Task: estimate the DFT-r2SCAN result for EuPSe3 in P21/c.
Answer: density 5.26 g/cc, energy relative to the most stable decomposition products -107 meV per atom and cohesive energy of the solid 3.74 eV atom⁻¹

Q: What does r²SCAN+rVV10 give for cobalt chloride in P21/c?
A: The density is 3.94 g/cc, the energy relative to the most stable decomposition products is 141 meV per atom and the cohesive energy of the solid is 3.47 eV atom⁻¹.
As measured, CoCl2 (R-3m) has a cohesive energy of 3.47 eV per atom. As measured, CoCl2 (hexagonal, R-3m) has a density of 3.36 g/cm³ (298 K).

Task: estimate the DFT-PBEsol result for cesium silver indium chloride double perovskite.
Answer: density 4.162 g/cc, mean distance to the closest neighbouring atom 2.773 Å, unit-cell edge length a 10.38 Å and In-site bond length averaged over the 6 nearest neighbours 2.532 Å
As measured, it has a = 10.47 Å (cubic double perovskite (elpasolite), 300 K, powder XRD).

Q: What does r²SCAN+D4 give for hafnium nitride bromide in P4/nmm?
A: The density is 6.17 g/cc.

Q: What does DFT (LDA) give for silica in I-42d?
A: The density is 3.04 g/cc.
When SiO2 (hexagonal) is measured, the density is 2650 kg/m³ (298 K).

Task: estimate the r²SCAN+rVV10 result for zinc phosphorus triselenide in R-3.
Answer: density 4.86 g/cc, energy relative to the most stable decomposition products -14 meV per atom and cohesive energy of the solid 3.05 eV atom⁻¹

Q: What does DFT-r2SCAN give for lanthanum gallium germanide (La2GaGe2) in Amm2?
A: The density is 6.58 g/cc, the cohesive energy of the solid is 4.57 eV atom⁻¹ and the density of states at the Fermi level is 0.45 per eV per atom.

Q: What does DFT-PBE give for ordered Mg2.5Hg0.5Ga1.5Al0.5 in R3m?
A: The density is 4.65 g/cc, the energy relative to the most stable decomposition products is 50 meV per atom, the cohesive energy of the solid is 2.00 eV atom⁻¹ and the density of states at the Fermi level is 0.36 per eV per atom.

Q: What does r²SCAN+U give for LuFe2O4 in P2/m?
A: The density is 6.75 g/cc.

Q: What does DFT-r2SCAN give for CuFeO(AsO4) in Pnnm?
A: The density is 4.28 g/cc, the energy relative to the most stable decomposition products is -13 meV per atom and the cohesive energy of the solid is 4.52 eV atom⁻¹.

Task: estimate the DFT-r2SCAN result for the Gd-Rh-Pb compound GdRh4Pb in F-43m.
Answer: density 12.27 g/cc, energy relative to the most stable decomposition products 22 meV per atom, cohesive energy of the solid 5.17 eV atom⁻¹ and density of states at the Fermi level 0.87 per eV per atom

Task: estimate the r²SCAN+rVV10 result for niobium oxide dichloride in Fddd.
Answer: density 3.42 g/cc, energy relative to the most stable decomposition products 16 meV per atom and cohesive energy of the solid 5.17 eV atom⁻¹

Task: estimate the DFT-r2SCAN result for magnesium iron phosphide (MgFe2P2) in I4/mmm.
Answer: density 5.12 g/cc, cohesive energy of the solid 4.01 eV atom⁻¹ and density of states at the Fermi level 0.416 per eV per atom

Task: estimate the DFT-PBE result for lead metastannate in R3c.
Answer: density 8.76 g/cc, energy relative to the most stable decomposition products 74 meV per atom and cohesive energy of the solid 4.46 eV atom⁻¹
As measured, PbSnO3 (phase not stated) has a density of 8.1 g/cm³.

Q: What does r²SCAN+rVV10 give for WPo3O9 in P-3?
A: The density is 9.04 g/cc, the energy relative to the most stable decomposition products is 85 meV per atom and the cohesive energy of the solid is 4.62 eV atom⁻¹.

Task: estimate the DFT-r2SCAN result for Co3Rh4Cd in P4/mmm.
Answer: density 10.47 g/cc, cohesive energy of the solid 4.61 eV atom⁻¹ and density of states at the Fermi level 0.58 per eV per atom

Q: What does r²SCAN+rVV10 give for thallium lanthanum iodide (Tl2LaI5) in P21/m?
A: The density is 6.19 g/cc, the energy relative to the most stable decomposition products is 55 meV per atom and the cohesive energy of the solid is 3.24 eV atom⁻¹.

Task: estimate the r²SCAN+rVV10 result for strontium zinc chloride (SrZnCl4) in I41/a.
Answer: density 3.28 g/cc, energy relative to the most stable decomposition products -9 meV per atom and cohesive energy of the solid 3.67 eV atom⁻¹

Q: What does DFT-r2SCAN give for rubidium palladium telluride (Rb2Pd3Te4) in Fmmm?
A: The density is 5.73 g/cc, the energy relative to the most stable decomposition products is -24 meV per atom and the cohesive energy of the solid is 3.27 eV atom⁻¹.

Q: What does DFT-PBE give for CaNiIn4 in Cmcm?
A: The density is 6.67 g/cc, the energy relative to the most stable decomposition products is -5 meV per atom, the cohesive energy of the solid is 2.95 eV atom⁻¹ and the density of states at the Fermi level is 0.38 per eV per atom.

Task: estimate the r²SCAN+U result for lithium nickel oxide (Li5Ni13O18) in C2/m.
Answer: density 5.70 g/cc, energy relative to the most stable decomposition products 16 meV per atom and density of states at the Fermi level 0.03 per eV per atom

Q: What does DFT-r2SCAN give for the La-Cd-Bi compound La2Cd7Bi7 in Cm?
A: The density is 7.84 g/cc, the energy relative to the most stable decomposition products is 46 meV per atom, the cohesive energy of the solid is 2.25 eV atom⁻¹ and the density of states at the Fermi level is 0.22 per eV per atom.

Q: What does r²SCAN+rVV10 give for sodium calcium phosphide (NaCa2P) in P63/mmc?
A: The density is 1.89 g/cc and the cohesive energy of the solid is 2.77 eV atom⁻¹.

Q: What does DFT-r2SCAN give for Mo3Se3I in R-3?
A: The density is 6.63 g/cc, the energy relative to the most stable decomposition products is -5 meV per atom, the cohesive energy of the solid is 4.26 eV atom⁻¹ and the density of states at the Fermi level is 0.41 per eV per atom.

Q: What does DFT-r2SCAN give for hafnium nickel zinc antimonide (HfNi2ZnSb2) in I-42d?
A: The density is 9.27 g/cc, the cohesive energy of the solid is 4.19 eV atom⁻¹ and the density of states at the Fermi level is 0.035 per eV per atom.

Q: What does r²SCAN+rVV10 give for lead selenide in R3?
A: The density is 6.61 g/cc, the energy relative to the most stable decomposition products is 177 meV per atom and the cohesive energy of the solid is 3.39 eV atom⁻¹.
Measurements on PbSe (Fm-3m) find a cohesive energy of 523 kJ/mol (heats of formation). Measurements on PbSe (clausthalite, Fm-3m) find a density of 8.1 g/cm³ (288 K).

Task: estimate the DFT-r2SCAN result for Rh3HgInS2 in R-3m.
Answer: density 9.04 g/cc and density of states at the Fermi level 0.48 per eV per atom

Task: estimate the DFT-r2SCAN result for the W-Os-Be compound WOs2Be in Fm-3m.
Answer: density 17.66 g/cc, energy relative to the most stable decomposition products 84 meV per atom, cohesive energy of the solid 7.10 eV atom⁻¹ and density of states at the Fermi level 0.12 per eV per atom

Q: What does DFT-r2SCAN give for LiMo3Se3Br in P-1 (nonmagnetic calculation)?
A: The density is 6.18 g/cc and the cohesive energy of the solid is 4.22 eV atom⁻¹.

Q: What does DFT-r2SCAN give for palladium gallium telluride (PdGa2Te4) in I4/m (nonmagnetic calculation)?
A: The density is 5.93 g/cc and the cohesive energy of the solid is 3.07 eV atom⁻¹.

Task: estimate the DFT-r2SCAN result for vanadium manganese nitride (V3MnN) in Pm-3m.
Answer: density 6.04 g/cc, energy relative to the most stable decomposition products 161 meV per atom, cohesive energy of the solid 4.99 eV atom⁻¹ and density of states at the Fermi level 0.69 per eV per atom

Task: estimate the DFT-r2SCAN result for ordered Cs0.5Rb0.5BaF3 in P21/m.
Answer: density 4.69 g/cc, energy relative to the most stable decomposition products 62 meV per atom and cohesive energy of the solid 4.67 eV atom⁻¹